{"formula": "bcc ruthenium metal", "xc": "DFT (LDA)", "V/N [A^3/atom]": 14, "expt.": "Ru (P63/mmc): volume = 13.55 Å³/atom (diffraction)"}
{"formula": "RuCo2Ni2", "sg": "R-3m", "xc": "MACE-MPA-0 (machine-learned potential)", "Voigt–Reuss–Hill shear modulus [GPa]": 111.4, "E_Hill [GPa]": 285.9, "elastic tensor component C11 [GPa]": 404.8, "elastic tensor component C12 [GPa]": 166.2, "elastic tensor component C13 [GPa]": 111.8, "elastic tensor component C33 [GPa]": 391.4}
{"formula": "IrNi3Ag6Al2", "sg": "P3m1", "xc": "r2SCAN+rVV10", "density of states within about 0.4 eV of the Fermi energy [states/eV per atom]": 0.553}
{"formula": "Pb2MnO4", "sg": "P-421c", "xc": "rVV10", "V/N [A^3/atom]": 16, "expt.": "volume = 14.98 Å³/atom (diffraction)"}
{"formula": "Rb2(H3PO4)(SeO4)", "sg": "Pc", "case": "holes", "xc": "HSE06 + spin-orbit coupling", "remark": "The holes are so heavy that they may hop rather than move in bands, which the calculation assumes", "absolute Seebeck coefficient S(T = 900 K) at doping level N = 1e+18 cm⁻³ [μV/K]": 824, "absolute Seebeck coefficient S(T = 900 K) at doping level N = 1e+19 cm⁻³ [μV/K]": 626, "absolute Seebeck coefficient S(T = 900 K) at doping level N = 1e+20 cm⁻³ [μV/K]": 427, "absolute Seebeck coefficient S(T = 900 K) at doping level N = 1e+21 cm⁻³ [μV/K]": 228}
{"formula": "CsDyZnTe3", "sg": "Cmcm", "case": "r2SCAN+rVV10 optimized structure", "xc": "DD-RSH-CAM", "remark": "4f levels left out", "theoretical energy band gap [eV]": 2.4, "expt.": "band gap = 2.12 eV (orthorhombic, approximate)"}
{"formula": "HfRhCoGa", "sg": "F-43m", "xc": "SevenNet-l3i5 (machine-learned potential)", "V/N [A^3/atom]": 15}
{"formula": "Ni2PdCu", "sg": "P4/mmm", "xc": "DFT-r2SCAN", "real dielectric function ε_1(633 nm)": -11, "absorptive part ε_2 of the complex permittivity for 633 nm light": 18}
{"formula": "Ag3TaS4", "sg": "P-43m", "case": "Ag 3d5/2 core level", "xc": "DFT-HSE06", "electron binding energy with the valence band edge E_v taken as zero [eV]": 365.50}
{"formula": "Al2BN3", "sg": "Cmc21", "xc": "DFT-r2SCAN", "ρ [g/cm³]": 3.39, "energy above the lowest-energy combination of other phases [meV atom⁻¹]": 192, "cohesive energy E_c [eV atom⁻¹]": 5.98}
{"formula": "Zr3PN6", "sg": "Cmc21", "xc": "DFT-r2SCAN", "shear modulus [GPa]": 96.1, "Young's modulus [GPa]": 250, "Poisson ratio": 0.30, "ρ [g/cm³]": 5.56, "B [GPa]": 207, "A_U": 0.61}
{"formula": "(001)-oriented BaSnS3 surface", "sg": "Pnma", "case": "thickness t = 21.8 Å", "xc": "DFT-HSE06", "avg. NN distance r_NN [angstrom]": 2.637, "film thickness measured between the outermost atomic centers [angstrom]": 20.63, "shortest interatomic distance d_min [angstrom]": 2.407}
{"formula": "BSe (boron monoselenide)", "sg": "Fmm2", "xc": "DFT (LDA)", "remark": "doubtful: it includes the strain energy of another functional's geometry", "ΔE (vs. R-3m phase) [meV atom⁻¹]": 19.76}
{"formula": "Mg8ZnAl2", "sg": "Immm", "xc": "DFT-r2SCAN", "elastic tensor component C44 [GPa]": 23.1, "elastic tensor component C55 [GPa]": 13.4, "elastic tensor component C66 [GPa]": 33.8}
{"formula": "Mn2CuAs2O8", "sg": "P-1", "xc": "r2SCAN+rVV10", "magnetic moment per atom [μ_B/atom]": 0.8}
{"formula": "BaSr4U3O14", "sg": "Cmce", "xc": "DFT-r2SCAN", "mean atoms-in-molecules (AIM) basin volume for Ba [Å^3]": 25.1, "mean atoms-in-molecules (AIM) basin volume for Sr [Å^3]": 16.9, "mean atoms-in-molecules (AIM) basin volume for U [Å^3]": 14.5, "mean atoms-in-molecules (AIM) basin volume for O [Å^3]": 15.8}
{"formula": "TiTaSe4", "sg": "P2/m", "xc": "r2SCAN+rVV10", "formation energy from the elements [eV atom⁻¹]": -1.1}
{"formula": "Y3MgZn2", "sg": "P4/mmm", "xc": "DFT-r2SCAN", "L* value": 78, "CIELAB a* (+ red, − green)": -1, "b*": 4, "colour coordinate C* (CIELAB)": 4}
{"formula": "NiGeS3", "sg": "C2/m", "xc": "r2SCAN+rVV10", "convex hull distance ΔE_hull [meV atom⁻¹]": 32, "cohesive energy E_c [eV atom⁻¹]": 4.05, "ρ [g/cm³]": 3.74}
{"formula": "SnVSbO6", "sg": "P-31c", "xc": "r2SCAN+U", "V/N [A^3/atom]": 11}
{"formula": "NaCd2InS4", "sg": "Cm", "xc": "DFT-r2SCAN", "V/N [A^3/atom]": 26}
{"formula": "MgPb3Te3Se", "sg": "P1", "xc": "DFT-PBEsol", "theoretical energy band gap [eV]": 0.6}
{"formula": "SrCuGe", "sg": "P63/mmc", "case": "biaxial ε_∥ = +1.6%, (11-20) plane", "xc": "DFT-HSE06", "theoretical energy band gap [eV]": 0.0}
{"formula": "Ga2AlN3", "sg": "P3m1", "case": "temperature: 300", "xc": "DFT-r2SCAN", "maximum directional lattice thermal conductivity at 300 K from the Boltzmann transport equation with r2SCAN [W/(m·K)]": 148.27, "mean κ_lat at 300 K with no phonon–isotope scattering (r2SCAN phonon BTE) [W/(m·K)]": 138.04, "four-phonon contribution to the total scattering rate of heat-carrying phonons at 300 K (BTE, r2SCAN) [%]": 3.7, "Λ_50 at 300 K (phonon BTE, r2SCAN) [nm]": 168.4, "lattice thermal conductivity κ_a at 300 K from r2SCAN BTE calculations [W/(m·K)]": 148.27, "phonon thermal conductivity along b at 300 K from r²SCAN Boltzmann transport calculations [W/(m·K)]": 148.27}
{"formula": "Ag2BiCuAl4O12", "sg": "Pmmm", "xc": "DFT-r2SCAN", "V/N [A^3/atom]": 10}
{"formula": "Pa2OF8", "sg": "C2/m", "xc": "DFT-r2SCAN", "mean atoms-in-molecules (AIM) basin volume for Pa [Å^3]": 14.8, "mean atoms-in-molecules (AIM) basin volume for O [Å^3]": 15.4, "mean atoms-in-molecules (AIM) basin volume for F [Å^3]": 14.8}
{"formula": "CrSnMoO6", "sg": "P42nm", "xc": "r2SCAN+U", "V/N [A^3/atom]": 11}
{"formula": "TlHgNbBr6", "sg": "P-31c", "xc": "r2SCAN+rVV10", "number of 6s electrons per thallium atom in filled states": 1.9, "thallium 6s band centre (filled states only, valence band top at zero) [eV]": -4.76, "number of 6p electrons per thallium atom in filled states": 0.8, "number of 5d electrons per mercury atom in filled states": 10, "mercury 5d band centre (filled states only, valence band top at zero) [eV]": -5.14, "number of 4d electrons per niobium atom in filled states": 3.7}
{"formula": "Y3NiZn3Ge2", "sg": "P-62m", "xc": "DFT-r2SCAN", "shear modulus [GPa]": 54.1, "Young's modulus [GPa]": 135, "Poisson ratio": 0.25, "ρ [g/cm³]": 6.51, "B [GPa]": 87.1, "A_U": 1.0}
{"formula": "ScAgP2Se6", "sg": "P-31c", "case": "freestanding sheet, layer count 3", "xc": "rVV10", "cleaving energy [J m⁻²]": 0.4}
{"formula": "Ga4Al2N3AsP2", "sg": "R3", "xc": "DFT (LDA)", "density of states within about 0.4 eV of the Fermi energy [states/eV per atom]": 0.084}
{"formula": "Ba3Ca", "sg": "P4/mmm", "case": "on the lattice of Ba3Sr", "xc": "r2SCAN-L", "remark": "doubtful: the average over energy may be far from the value at the Fermi level itself, and can even change the other way", "density of states within about 0.2 eV of the Fermi energy [states/eV per atom]": 1.676}